Reported measurements

Mn3Al2(SiO4)3 (Ia-3d, polycrystal) by measurement -> formation enthalpy -5700 kJ/mol
ZnSe (F-43m) by measurement -> formation enthalpy -164 kJ/mol
ThNi5 (P6/mmm, by direct synthesis calorimetry) by measurement -> formation enthalpy -209 kJ/mol